First-principles data

## MgO6Pt3 [Cmmm]
DFT (r2SCAN) results
formation energy: -1.13 eV per atom

## RbLuO2 [R-3m], Zr on Lu's site
r²SCAN with HSE06 band edges results
remark: further charges may be stable
transition level ε(1+/0) measured from the VBM: 4.38 eV
transition level ε(1+/0) measured down from the CBM: 0.63 eV

## GaRh6Ru [P4/mmm]
DFT (r2SCAN) results
electron occupation of the 4d subshell per ruthenium atom: 7.1
DOS-weighted average of E − EF over occupied Ru 4d states: -3.23 eV
electron occupation of the 4d subshell per rhodium atom: 8.2
DOS-weighted average of E − EF over occupied Rh 4d states: -3.00 eV
electron occupation of the 4s subshell per gallium atom: 1.2
DOS-weighted average of E − EF over occupied Ga 4s states: -7.27 eV

## HIOPb [Pnma], Cl replacing O (Cl_O), in equilibrium with the phases into which the crystal would decompose
r²SCAN with HSE06 band edges results
formation energy E_f of the defect with charge +1 for a Fermi level at the top of the valence band: 0.50 eV
formation energy E_f of the defect with charge 0 for a Fermi level at the top of the valence band: 3.18 eV
formation energy E_f of the defect with charge -1 for a Fermi level at the top of the valence band: 4.75 eV

## Ag3Cl6Gd [C2]
r²SCAN+rVV10 results
m*_DOS (electrons): 33 m0
CB effective density of states at room temperature: 4.7e+21 per cm³
energy difference from the first conduction band to the next with the same spin: 0.06 eV
absolute energy difference between the majority- and minority-spin conduction band edges: 0.25 eV
hole effective mass: 1.7 m0
hole density-of-states effective mass: 8.4 m0

## BaGe2NiSn [I4mm]
DFT (r2SCAN) results
elastic stiffness constant C11: 116 GPa
elastic stiffness constant C12: 52.8 GPa
elastic stiffness constant C13: 45.7 GPa
elastic stiffness constant C33: 115 GPa
elastic stiffness constant C44: 46.0 GPa
elastic stiffness constant C66: 43.0 GPa

## Ba2S4V(001) slab [P2_1/m], terminated by Ba over S, from the bulk band edges
r²SCAN+rVV10 results
surface electron affinity: 2.66 eV

## D022 VPt3 [I4/mmm]
DFT (r2SCAN) results
maximum atomic magnetic moment μ_max: 1.38 Bohr magnetons
magnetisation μ0M: 0.00 T
spin polarization ratio at the Fermi energy (absolute value): 0.00 %
energy of the lowest non-ferromagnetic order relative to the ferromagnetic state: -23 meV per magnetic atom
observed: saturation moment per atom = 0.025 μB (4.2 K, high-field magnetization to 150 kOe); VPt3 (phase not stated): ordered moment = 1 μB (for V, 1.7 K, atomically ordered)

## ordered MoTe0.5Se1.5 [P3m1]
G0W0 from r²SCAN (with r²SCAN's spin-orbit coupling added) results
calculated smallest direct gap from G0W0 with spin-orbit coupling: 1.16 eV
calculated energy of the minimum direct gap above Eg in G₀W₀ with SO coupling: 0.13 eV

## AlGa2PSb2 [P3m1], on the lattice of Ga2AlPAs2
DFT-PBEsol results
electronic density of states near the Fermi level (within about 0.2 eV): 0.066 states/eV per atom

## Ba(IO3)2·H2O [C2/c]
DFT (r2SCAN) results
calculated electronic band gap: 4.25 eV

## Ga6P5Sb [P3m1]
AM05 results
calculated HOMO-LUMO energy gap ΔEHL: 0.000 eV

## AgMg3Y3Zn2 [P-62m]
DFT (r2SCAN) results
unscreened Drude plasma energy: 3.57 eV
smallest eigenvalue of the unscreened plasma frequency tensor: 2.74 eV
ħω of the lowest plasmon: 3.77 eV
spectral width of the transmission window above the plasmon: 0.00 eV
plasmonic FOM (−Re ε/Im ε) at 633 nm: 0.72
percentage of solar radiation absorbed by an opaque slab: 36 %

## Ni5PtSn2 [I4/mmm]
DFT (r2SCAN) results
unscreened Drude plasma energy: 1.85 eV
ħω of the lowest plasmon: 16.08 eV
plasmonic FOM (−Re ε/Im ε) at 633 nm: 0.50
percentage of solar radiation absorbed by an opaque slab: 35 %
visible light transmittance of a 10 nm film: 23 %
hyperbolic bandwidth: 0.00 eV

## I2O6Pd [Pbca], Li at an interstitial site (Li_i)
r²SCAN+rVV10 with HSE06 band edges results
remark: further charges may be stable
unpaired electron count at charge +1: 0.00
unpaired electron count at charge 0: 1

## β-AlxIn1−xGaO3 (x = 0.5)/β-Al0.5In0.25Ga1.25O3 on β-Ga2O3(001)
a dielectric-dependent hybrid + SOC results
remark: this method failed a lab check: barrier for holes
valence band lineup (β-Al0.5In0.5GaO3 measured from β-Al0.5In0.25Ga1.25O3): 0.138 eV

## orthorhombic BaO3Si, at 300 K
DFT (r2SCAN) results
median speed of heat-carrying phonons along the lowest-κ direction: 1.5 km s⁻¹

## Ca3GeN3 [R-3], at 300 K
DFT (r2SCAN) results
cutoff frequency for 50% of the phonon heat transport: 71 1/cm
cutoff frequency for 90% of the phonon heat transport: 183 1/cm

## KO12P4Y [P2_1]
DFT (r2SCAN) results
optical dielectric constant: 2.58
ionic contribution to the dielectric constant: 4.17
index of refraction (n): 1.61
birefringence: 0.020
sub-bandgap reflectance: 0.054
αel: 19.5 Å³ per formula unit

## Ti3Nb2C4 [C2/m]
DFT (r2SCAN) results
incompressibility: 223 GPa

## Pd9Sb2Te [P4/mmm]
hybrid DFT (HSE06) results
calculated electronic band gap: 0.00 eV

## FeTa2F12 [P-1]
r²SCAN+U+rVV10 shifted to the HSE06 gap results
refractive index n for 589 nm light polarised at 34° to the c axis: 1.58
n(589 nm) at 28° from the a axis: 1.60
RI at 589 nm (vibration direction 14° from b): 1.61

## ClHNa2O [P2_1/m]
DFT-PBEsol results
remark: doubtful
directional harmonic mean hole mass ⟨1/mh*⟩⁻¹: 2.045 m0

## AsCoSb [Pmn2_1]
DFT (r2SCAN) results
electronic density of states N(EF) with SO coupling: 0.28 per eV per atom

## RuTi5 [Cmmm], +3% uniaxial strain along [100], other dimensions held
rev-vdW-DF2 results
electronic density of states near the Fermi level (within about 0.2 eV): 1.303 states/eV per atom

## BiEr2K3Te6 [C2/m]
r²SCAN+rVV10 results
remark: 4f levels left out
energy above the convex hull: 3 meV/atom
ρ: 5.64 g cm⁻³
formation energy with SOC: -1.302 eV per atom

## CHf2N2V [Imm2]
DFT-PBEsol results
remark: not the ground state; doubtful
ρ: 11.49 g cm⁻³
avg. NN distance rNN: 2.157 Å
a: 3.122 Å
unit cell dimension b: 4.437 Å
unit-cell edge length c: 9.347 Å
average V-site bond length (6 nearest neighbors): 2.190 Å

## MgSiS3 [C2/c]
PBEsol+D3(BJ) results
calculated electronic band gap: 1.95 eV

## SSb2Te2 [R-3m], conduction electrons
r²SCAN + SOC results
remark: The undoped crystal's own electrons and holes change the coefficient by 10 μV/K or more up to 10¹⁸ per cm³ at 300 K, up to 10¹⁹ at 600 K and up to 10¹⁹ at 900 K, and the second set's often at heavier doping and lower temperature too. Those values hang on the gap, and on giving electrons and holes the same relaxation time. r2SCAN usually makes a gap too narrow. HSE06 gives these bands a gap of 0.15 eV
maximum S²σ/τ at 600 K: 19 ×10¹⁰ W/(m K² s)
maximum S²σ/τ at 900 K: 44 ×10¹⁰ W/(m K² s)

## BaC2Cs3F3O6Pb2Po [P3m1]
hybrid DFT (HSE06) results
calculated electronic band gap: 1.58 eV

## Sr2ZnPdO5 [Cmc21], N on O's site, site 4a at 0 0.27 0.03, in equilibrium with the phases into which the crystal would decompose
r²SCAN with HSE06 band edges results
formation energy E_f of the defect with charge +1 for a Fermi level at the top of the valence band: 3.87 eV
formation energy E_f of the defect with charge 0 for a Fermi level at the top of the valence band: 4.17 eV
formation energy E_f of the defect with charge -1 for a Fermi level at the top of the valence band: 5.87 eV

## GaGeLa2 [Amm2]
DFT (r2SCAN) results
DOS(EF): 0.46 per eV per atom